We ran r²SCAN+U+rVV10 on TlFeF₄ (space group P4/mbm, tetragonal) and found that its magnetic moment is 0.0 μB/atom.

When wurtzite BP (space group P6₃mc, hexagonal) (uniaxially strained by +2% along [0001]) is calculated with DFT-PBEsol, the average volume per atom is 12 Å³ per atom. Measurements on unstrained BP (F-43m) find a volume of 11.68 Å³/atom (diffraction).

When LaCrTeO₆ (space group P-31c, trigonal) is calculated with r²SCAN+rVV10, the mass density is 5.76 g cm⁻³, the formation energy ΔE_cp relative to the most competing phases is -24 meV atom⁻¹ and the cohesive energy per atom is 5.46 eV atom⁻¹.

When ScCoBC (space group P4/nmm, tetragonal) is calculated with DFT-r2SCAN, the average volume per atom is 11 Å³ per atom.

When SrZrO₃ (space group P4mm, tetragonal) (5 GPa) is calculated with rigid-ion Morse (force field), the enthalpy relative to the Pm-3m phase is 0.00 meV atom⁻¹.

When a 2D sheet of AgP₂SbSe₆ (space group C2, monoclinic) (1 layer thick) is calculated with r²SCAN+D3(BJ), the energy of cleavage is 0.3 J/m^2.

We ran DFT-PBE on ScTiFe4 (space group P-3m1) and found that its mass density is 6.52 g cm⁻³, its formation energy ΔE_cp relative to the most competing phases is 16 meV atom⁻¹, its cohesive energy per atom is 5.12 eV atom⁻¹ and its Fermi-level density of states is 0.86 per eV per atom.

We ran r²SCAN+U fit to orders, mean field on K2FeVBr6 (space group P21/c) (transition: Curie) and found that its mean-field Curie temperature from energy mapping is 30 K.

When NaCuSe (space group F-43m, cubic) is calculated with DFT-HSE06, the calculated direct band gap is 1.23 eV and the mass density is 4.53 g cm⁻³.

When ordered Ge₀.₂₅Si₀.₇₅O₂ (space group C2, monoclinic) is calculated with DFT-r2SCAN, the formation enthalpy is -2.7 eV atom⁻¹.

When rocksalt BaS (6 GPa) is calculated with PBEsol on HSE06 bands + spin-orbit coupling, the isotropically averaged electron mobility μ_e at room temperature is 58.31 cm²/Vs.

We ran DFT-r2SCAN on BaLa2ThO6 (space group P21/m) and found that its average volume per atom is 17 Å³ per atom.

We ran PBE+D3(BJ) on a sheet of TiSn2Se6 (space group C2/m) (1 layer) and found that its energy of cleavage is 0.4 J/m^2.

We ran DFT (LDA) on HfMoC (space group P3m1, trigonal) and found that its formation enthalpy is -0.5 eV atom⁻¹.

We ran DFT-PBEsol on InHfS₂ (space group R-3m, rhombohedral) and found that its magnetic moment is 0.0 μB/atom.

We ran DFT-r2SCAN on Fe₄Mo₇N₁₂ (space group P1, triclinic) and found that its formation enthalpy is -0.5 eV atom⁻¹.

We ran DFT-PBE on Cs₂MnSnTe₄ (space group Fddd, orthorhombic) (uniaxially strained by +1.2% along [010]) and found that its magnetic moment is 0.6 μB/atom.

When Pb2Bi2S5 (space group P-3m1) is calculated with r²SCAN+rVV10, the magnetic moment is 0.0 μB/atom.

We ran r²SCAN, from the optical spectrum on SrNiGe₂ (space group Cmcm, orthorhombic) and found that its Drude plasma energy ħω_p is 4.55 eV.

We ran r²SCAN+rVV10 on TiCl₃ (space group C2/m, monoclinic) and found that its average volume per atom is 24 Å³ per atom. In experiments on TiCl3 (C2/m), the volume is 23.39 Å³/atom (diffraction).

When NbSe2I2 (space group C2/m) is calculated with r²SCAN+D4, the formation enthalpy is -0.7 eV atom⁻¹.

When LiBGeO₄ (space group I-4, tetragonal) (under biaxial strain of +0.8% in the (001) plane) is calculated with PET-OMat-S (machine-learned potential), the strain energy is 0.501 meV atom⁻¹ and the average in-plane stress (tensile positive) is 0.981 GPa.

We ran r²SCAN+rVV10, from the Fermi surface on BaCu₈As₄ (space group I4/m, tetragonal) and found that its ⟨ω_p⟩ is 3.24 eV.

When ordered Sr₀.₅Ca₀.₅PSe₃ (space group R3, rhombohedral) is calculated with HSEsol, the calculated direct band gap is 3.65 eV, the mass density is 3.95 g cm⁻³ and the formation energy ΔE_cp relative to the most competing phases is 63 meV atom⁻¹.